{"compound": "NbOI₂", "space_group": "C2", "system": "at 300 K", "method": "r2SCAN+rVV10", "κL,a [W/m·K]": 1.7, "LTC along the b-axis [W/m·K]": 18, "c-axis lattice thermal conductivity [W/m·K]": 11}
{"compound": "CsCdAs", "space_group": "P63/mmc", "method": "r2SCAN+rVV10", "calculated Kane energy at the minimum direct band gap [eV]": 8.81}
{"compound": "monoclinic ZrO2", "space_group": "P21/c", "system": "Nb on Zr's site next to Sr on Zr's site", "method": "r²SCAN", "remark": "the host may rearrange around Nb_Zr–Sr_Zr(+1)", "metastable trap level Et − Ev (1+/0) [eV]": 0.42}
{"compound": "PbMnPtO₆", "space_group": "P-31c", "method": "r²SCAN", "Vzz(O) [×10²¹ V/m²]": -12.7, "EFG asymmetry parameter η at the O site": 0.48, "O quadrupolar coupling constant CQ (absolute value) [MHz]": 7.89, "highest NQR transition frequency for O [MHz]": 2.27}
{"compound": "BaB2C2", "space_group": "P4/mbm", "method": "r²SCAN", "modulus of elasticity in shear [GPa]": 84.5, "Young's modulus [GPa]": 207, "Poisson's coefficient ν": 0.23, "theoretical density [g/cm^3]": 4.57, "hydrostatic bulk modulus [GPa]": 114, "universal anisotropy factor AU": 1.6}
{"compound": "Ti₂AlSi₃", "space_group": "Amm2", "method": "r²SCAN", "formation energy [eV atom⁻¹]": -0.55}
{"compound": "C₁₀H₁₈O₄Pb", "space_group": "P-1", "method": "r2SCAN+rVV10", "formation energy [eV atom⁻¹]": -0.43}
{"compound": "Ga₆Te₂Se₃S", "space_group": "P3m1", "method": "HSE06+D3(BJ)", "average volume per atom [Å3/atom]": 24.7}
{"compound": "La₃Tl", "space_group": "Pm-3m", "method": "r²SCAN", "log-log slope of magnetic moment versus volume": 4.73, "hydrostatic bulk modulus [GPa]": 37.8}
{"compound": "ScNi₃CuB", "space_group": "P6/mmm", "method": "r²SCAN", "bandwidth of hyperbolic dispersion [eV]": 0.00, "average interband ε₂ between 800 and 2500 nm": 43}
{"compound": "Ba2ZnSi2O7", "space_group": "C2/c", "system": "Mn on Zn's site, in the growth that favours it most", "method": "r2SCAN with HSE06 band edges", "remark": "further charges may be stable", "charge-state +3 formation energy (EF at the VB maximum) [eV]": -2.80, "charge-state +2 formation energy (EF at the VB maximum) [eV]": -3.07, "charge-state +1 formation energy (EF at the VB maximum) [eV]": -2.29, "charge-state -1 formation energy (EF at the VB maximum) [eV]": 6.27}
{"compound": "Cs2PdC2", "space_group": "P-3m1", "method": "HSE06", "calculated E_gap [eV]": 2.59}
{"compound": "BeS(110) grown on AlInN₂(100) [wurtzite (11-20)]", "method": "r2SCAN+rVV10 with HSE06 band edges", "valence band offset ΔEv (positive if lower in AlInN₂) [eV]": 0.0553, "conduction band offset ΔEc (positive if lower in AlInN₂) [eV]": 1.62}
{"compound": "Ni3Ti(PO4)4", "space_group": "Pm", "method": "r2SCAN+U", "elastic constant C44 [GPa]": 58.6, "elastic constant C55 [GPa]": 52.3, "elastic constant C66 [GPa]": 40.8, "elastic constant C15 [GPa]": 3.0, "elastic constant C25 [GPa]": 1.5, "elastic constant C35 [GPa]": 1.0}
{"compound": "ordered Na₀.₅Li₀.₅Te₀.₅Se₁.₅", "space_group": "P2₁/m", "method": "r2SCAN+rVV10", "energy above hull (E_hull) [meV/atom]": 39, "crystal binding energy relative to isolated atoms [eV atom⁻¹]": 2.93, "theoretical density [g/cm^3]": 4.39, "ΔHf (incl. SOC) [eV atom⁻¹]": -0.700}
{"compound": "MoV2B6", "space_group": "P6/mmm", "method": "PET-OMAD-S (machine-learned potential)", "softest optical mode frequency at q = 0 (negative if unstable) [cm-1]": 181.1}
{"compound": "Hf₁₆N₁₅", "space_group": "Im-3m", "method": "r²SCAN", "modulus of elasticity in shear [GPa]": 166, "Young's modulus [GPa]": 412}
{"compound": "Hf₄RhIr₂", "space_group": "R-3m", "method": "r²SCAN", "elastic constant C11 [GPa]": 263, "elastic constant C12 [GPa]": 140, "elastic constant C13 [GPa]": 140, "elastic constant C33 [GPa]": 252, "elastic constant C44 [GPa]": 67.3, "elastic constant C14 [GPa]": 8.0}
{"compound": "Ti₅Si", "space_group": "R32", "system": "dilute P dopant", "method": "r²SCAN", "remark": "it replaces Si", "solution energy E_sol at solute saturation [eV]": 1.04, "volume difference relative to the pure host [Å³ per solute atom]": -2.8}
{"compound": "Ti7VN8", "space_group": "Fm-3m", "system": "dilute Si solute", "method": "r²SCAN", "remark": "it replaces Ti", "solution energy E_sol at solute saturation [eV]": 2.15, "volume difference relative to the pure host [Å³ per solute atom]": -2.6}
{"compound": "Ta5Pt3", "space_group": "Cmmm", "method": "r²SCAN", "spectral reflectance R(λ) at 450 nm [%]": 52, "spectral reflectance R(λ) at 550 nm [%]": 60, "spectral reflectance R(λ) at 633 nm [%]": 61, "spectral reflectance R(λ) at 650 nm [%]": 62}
{"compound": "NdTe₂", "space_group": "P4/nmm", "measured": "a = 4.413, c = 9.026 Å (diffraction)", "method": "r2SCAN+D3", "unit cell dimension a [Å]": 4.494, "lattice parameter c [Å]": 9.079}
{"compound": "KFeSe2", "space_group": "C2/c", "method": "r2SCAN+rVV10 shifted to the HSE06 gap", "refractive index extrapolated to infinite wavelength": 2.45, "ion-clamped dielectric constant": 6.03, "n(589 nm)": 2.92, "long-wavelength birefringence": 0.239, "birefringence at 589 nm": 0.447, "photon energy hν at the 1 per micron onset of direct absorption [eV]": 2.20}
{"compound": "LaRh₂Ge₂", "space_group": "I4/mmm", "system": "dilute Fe dopant", "method": "r²SCAN", "remark": "it replaces Rh; with a chemical potential of -1.11 eV for the replaced atom", "solution energy E_sol (elemental solute reference) [eV]": 0.31}